DFT results

Formula, Space group, expt., Theory, Remark, Formation energy [eV/atom]
Al2SeSH2, "P1, no. 1", -, HSE06+D3(BJ), doubtful: the cell isn't fully relaxed, -0.59
CsKLi2ZrS4, P2, -, GGA-PBEsol, -, -1.41
Ca2Au2BiSb, "Pm, no. 6", -, r2SCAN+rVV10, -, -0.84
Hf4NbVGe4, "P4/m, no. 83", -, PET-OMat-S (machine-learned potential), -, -0.64
CuSbS2, R3m, "CuSbS2 (Pnma): formation enthalpy -126.9 kJ/mol (powder, 298 K, EMF with a Cu+ solid electrolyte)", GGA-PBEsol, -, -0.02
orthorhombic LaGaO3, -, -, r²SCAN, -, -2.97
Ti2Co2Pt2ZnAl, "P-4m2, no. 115", -, r²SCAN, -, -0.77
Y4Co7Si6, Im-3m, -, r²SCAN, -, -0.56
SrAu9Sn2, "R-3m, no. 166", -, r²SCAN, -, -0.21
MgPd4Zn2Ga, "P4/mmm, no. 123", -, GGA-PBEsol, -, -0.64
Ti4In2CO, P-3m1, -, r²SCAN, -, -1.11
LiBeSbO4, Pnma, -, r2SCAN+rVV10, -, -2.21
Fr2ZnBr4, "P21/m, no. 11", -, r2SCAN+rVV10, -, -1.64
HgTe, "F-43m, no. 216", formation enthalpy -33.9 kJ/mol (298 K), r2SCAN0, -, -0.31
MgGa2GeN4, "Pmn21, no. 31", -, r2SCAN+rVV10, -, -0.75
Hg2SnP2Se, "I-4m2, no. 119", -, r²SCAN, -, -0.08
Cs2Tb6N2Te7, "C2/m, no. 12", -, r2SCAN+rVV10, -, -1.77
AuPd2Sn, P4/mmm, -, PET-OMat-S (machine-learned potential), -, -0.37
Mg6HgCd2, "P-62m, no. 189", -, r²SCAN, -, -0.14
ordered Cd0.5Zn0.5PbAs2, "I-4, no. 82", -, r²SCAN, -, -0.10
Sr2Ir2In, C2/c, -, r²SCAN, -, -0.44
LaPtGa2, "Cmcm, no. 63", -, MACE-MPA-0 (machine-learned potential), -, -0.93
Y6Ge2PSe3, C2/m, -, r²SCAN, -, -1.78
TaW2Mo2, R-3m, -, r²SCAN, -, -0.11
Hf2Au, I4/mmm, -, PBE+D3, -, -0.44
Nb2Co3Rh3, "Fmmm, no. 69", -, GGA-PBEsol, -, -0.34
La3Se4, "R-3m, no. 166", La3Se4 (I-43d): formation enthalpy -1340 kJ/mol (298 K), HSE, doubtful: it includes the strain energy of another functional's geometry, -2.13
LaTlInBiSe4, "P2/m, no. 10", -, r²SCAN, -, -1.03
PtAg6Au, P4/mmm, -, r²SCAN, -, -0.05
La8BiGa15O36, "Cm, no. 8", -, r2SCANh, -, -2.56
ordered LiSr0.5Ca0.5Bi, "P-3m1, no. 164", -, PET-MAD-S 1.6 (machine-learned potential), -, -0.99
NaGeAs, "P63mc, no. 186", -, AM05, -, -0.25